DFT results

crystal; symmetry; functional; remark; bulk over shear modulus; longitudinal sound speed [km/s]; transverse sound speed [km/s]; mean sound speed [km/s]; Debye temperature [K]; minimum lattice thermal conductivity [W/(m K)]; experiment
Hf4C2PS; P-6m2; r2SCAN; metallic, and in good metals electrons carry most of the heat; 1.37; 5.77; 3.51; 3.88; 469; 1.2; -
Ti9In2Ga; P4/mmm; r2SCAN; metallic, and in good metals electrons carry most of the heat; 2.96; 5.13; 2.47; 2.78; 316; 0.81; -
LaMg5Ni2; Immm; r2SCAN; metallic, and in good metals electrons carry most of the heat; 2.46; 4.70; 2.41; 2.70; 293; 0.70; -
cubic perovskite potassium magnesium fluoride; -; r2SCAN; -; 1.52; 6.80; 4.03; 4.46; 571; 1.5; longitudinal speed of sound = 6.683 km/s (cubic perovskite, 298 K, Hill average of single-crystal elastic constants, ultrasonic pulse), transverse speed of sound = 3.938 km/s (perovskite, single crystal, 298 K, Hill average of single-crystal constants, ultrasonic pulse), mean speed of sound = 4.29 km/s (295 K, average sound velocity), Debye temperature = 556.5 K (cubic perovskite, 293 K, from elastic constants, from room-temperature elastic constants, Hill average, ultrasonic pulse)
SrCaAl2Si2N6; P1; r2SCAN; -; 1.76; 9.11; 5.18; 5.76; 749; 2.1; -
V4CrFe; C2/m; r2SCAN; metallic, and in good metals electrons carry most of the heat; 1.56; 6.08; 3.57; 3.96; 508; 1.4; -
ZrTaCr; Imma; r2SCAN; metallic, and in good metals electrons carry most of the heat; 2.81; 4.30; 2.11; 2.37; 268; 0.68; -
La5Sn2As; I4/mcm; r2SCAN; metallic, and in good metals electrons carry most of the heat; 2.18; 3.30; 1.76; 1.96; 185; 0.38; -
VRu3; P63/mmc; r2SCAN; metallic, and in good metals electrons carry most of the heat; 2.51; 6.40; 3.27; 3.66; 458; 1.3; -
Zr6MoZn5; Cmmm; r2SCAN; metallic, and in good metals electrons carry most of the heat; 2.63; 4.96; 2.49; 2.79; 315; 0.79; -
Ca3Pt3Ga; Cmcm; r2SCAN; metallic, and in good metals electrons carry most of the heat; 2.54; 3.75; 1.91; 2.14; 227; 0.54; -
CsSmZnTe3; Cmcm; r2SCAN+rVV10; -; 1.63; 2.69; 1.56; 1.73; 156; 0.29; -
Ta3Mo2Ir; Cmmm; r2SCAN; metallic, and in good metals electrons carry most of the heat; 2.23; 5.16; 2.73; 3.06; 358; 0.92; -
Ti6CP2; C2/m; r2SCAN; metallic, and in good metals electrons carry most of the heat; 1.63; 7.95; 4.62; 5.12; 632; 1.6; -
Ti2Ni2Ag; P4/mbm; r2SCAN; metallic, and in good metals electrons carry most of the heat; 2.54; 5.60; 2.85; 3.19; 393; 1.1; -
LaRh2GaAs; P4/nmm; r2SCAN; metallic, and in good metals electrons carry most of the heat; 3.35; 4.69; 2.17; 2.44; 275; 0.72; -
NiGeO3; Pmma; r2SCAN+U; -; 2.11; 4.97; 2.68; 2.99; 400; 1.2; -
6H-BaRuO3; P63/mmc; r2SCAN; metallic, and in good metals electrons carry most of the heat; 2.38; 5.69; 2.95; 3.30; 413; 1.1; -
Ta2NiIr; I4/mmm; r2SCAN; metallic, and in good metals electrons carry most of the heat; 2.92; 4.70; 2.28; 2.56; 309; 0.85; -
La2Rh2Zn15; R-3m; r2SCAN; metallic, and in good metals electrons carry most of the heat; 2.09; 4.39; 2.38; 2.65; 312; 0.80; -
Mg2P2Se6; C2/m; r2SCAN+rVV10; -; 1.61; 3.55; 2.07; 2.30; 237; 0.51; -
V6CoGe; Pm-3; r2SCAN; metallic, and in good metals electrons carry most of the heat; 2.05; 6.78; 3.68; 4.11; 522; 1.4; -
HfRh5As; P4/mmm; r2SCAN; metallic, and in good metals electrons carry most of the heat; 2.21; 5.47; 2.91; 3.25; 390; 1.0; -
C10H6BrNO2; P-1; r2SCAN+rVV10; -; 2.41; 3.31; 1.71; 1.91; 253; 0.74; -